When LaNi2Au3Sb4 (Pm) is calculated with r2SCAN+rVV10, the ρ_calc is 10.45 g/cm³, the formation energy with respect to competing phases is 191 meV/atom, the cohesive energy is 3.95 eV per atom and the DOS at E_F is 0.45 per eV per atom.
When Sr2Mn3Sb2O2 (No. 139) (absolute temperature 300 K) is calculated with r2SCAN, the median heat-carrier speed in the least thermally conductive direction is 1.7 km/s and the median phonon lifetime (heat-carrying modes, minimum-κ direction) is 21 ps.
We ran r2SCAN on YRh5SnP2 (No. 123) and found that its interband imaginary permittivity ε″ at 3 eV is 13 and its interband imaginary permittivity ε″ at 5 eV is 7.6.
We ran r2SCAN on Mn (I-43m) and found that its reflectance at 450 nm is 46 %, its reflectance at 550 nm is 49 %, its reflectance at 633 nm is 53 % and its reflectance at 650 nm is 53 %.
We ran r2SCAN on La6Ni2Rh (P21/c) and found that its Fermi-level DOS projected onto La 5d orbitals (per eV per La atom) is 0.95, its Fermi-level DOS projected onto La 4f orbitals (per eV per La atom) is 0.090, its Fermi-level DOS projected onto Ni 3d orbitals (per eV per Ni atom) is 0.22 and its Fermi-level DOS projected onto Rh 4d orbitals (per eV per Rh atom) is 0.18.
We ran r2SCAN on CaFeSi (No. 187) and found that its E_form is -0.2 eV per atom.
When Cr2CoC (No. 62) is calculated with r2SCAN, the C44 is 81.7 GPa, the C55 is 158 GPa and the C66 is 153 GPa.
When Pb3VN3 (No. 63) is calculated with r2SCAN (remark: doubtful), the E_form is 0.1 eV per atom.
We ran r2SCAN on Nb2Ni9Al (No. 123) and found that its product of resistivity and electron mean free path along the least favourable axis is 38.8 ×10⁻¹⁶ Ω m².
When a (0001) slab of TbCrTeO6 (No. 163) (terminated by half a layer of Tb, with 3 O beneath, from the bulk band edges) is calculated with r2SCAN+U (remark: 4f levels left out), the VBM depth below vacuum is 7.0 eV.
When Tb at the Mg position in magnesium chromate (No. 63) is calculated with r2SCAN with HSE06 band edges (remark: further charges may be stable; 4f levels left out), the charge-state transition level (1+/0) referenced to the VBM is 2.50 eV and the charge-state transition level (1+/0) under the CBM is 1.28 eV.
When RbTaSCl4 (No. 5) (under biaxial strain of +1% in the (010) plane) is calculated with PET-OMAD-S (machine-learned potential), the average volume per atom is 28 Å³/atom.
When Sn substituting for Al in Al2C (P-3m1) (1 in 18) is calculated with PET-OMat-S (machine-learned potential), the ΔE_sub is 1.7 eV.
We ran r2SCAN+rVV10 on tantalum(100) on top of trigonal silica(01-11) and found that its shortest interatomic distance across the interface is 2.16 Å.
When Si migration by the interstitial mechanism in Y2O3 (bixbyite, charge +4) is calculated with RPA+ on r2SCAN's orbitals (remark: this method missed its lab check), the migration barrier in all three dimensions is 2.98 eV.
When LaAu4Sn6 (No. 121) is calculated with r2SCAN, the shortest Au–Sn bond length is 2.68 Å and the shortest La–Au bond length is 3.12 Å.
When I on Se's site in In4Se3 (Pnnm) (site 4g at 0.36 0.77 0) is calculated with r2SCAN+rVV10 with HSE06 band edges, the charge-state transition level (1+/0) referenced to the VBM is 0.59 eV and the charge-state transition level (1+/0) under the CBM is 0.00 eV.
We ran r2SCAN on MnFeN2 (R3m) and found that its principal EFG component V_zz at the Mn site is 1.55 ×10²¹ V/m², its η of the EFG at Mn is 0.14, its magnitude of the Mn quadrupole coupling constant is 12.4 MHz, its highest Mn NQR frequency is 3.70 MHz, its principal EFG component V_zz at the Fe site is 0.89 ×10²¹ V/m² and its η of the EFG at Fe is 0.04.
When Y2PtAl6 (P-3m1) is calculated with r2SCAN, the perceptual lightness L* is 81, the CIELAB a* (+ red, − green) is -1, the b* value is 3 and the chroma (C*_ab) is 3.
We ran r2SCAN on Ca3Ag2Sn (No. 164) and found that its bulk elastic modulus is 42 GPa.
When Pr2Br5 (No. 11) is calculated with r2SCAN+rVV10, the c_v at 298 K is 0.249 J g⁻¹ K⁻¹.
When TiTaO4 (P21/c) is calculated with r2SCAN+U shifted to the HSE06 gap, the refractive index n (λ → ∞) is 2.26, the high-frequency dielectric constant is 5.12, the long-wavelength refractive-index anisotropy is 0.142, the Δn at 589 nm is 0.224 and the direct absorption onset at α = 1 μm⁻¹ is 2.25 eV.
When TlSrLaBr6 (No. 163) is calculated with r2SCAN shifted to the HSE06 gap + SOC, the ordinary refractive index at 589 nm is 1.86 and the refractive index n_c at 589 nm is 1.83.
In experiments on undoped GaSe (R3m), the band gap is 2.0 eV. We ran HSE06 on W at the Se position (site 1 of 2) in gamma-gallium selenide (sublattice concentration 1/14) (remark: doubtful: the moment doesn't fit the electron count, so bands are partly filled on this k-mesh) and found that its theoretical largest gap near E_F is 0.921 eV, its theoretical HOMO-LUMO energy gap ΔE_HL is 0.000 eV, its M_tot per cell is 2.25 Bohr magnetons and its maximum site-projected spin moment is 1.797 Bohr magnetons.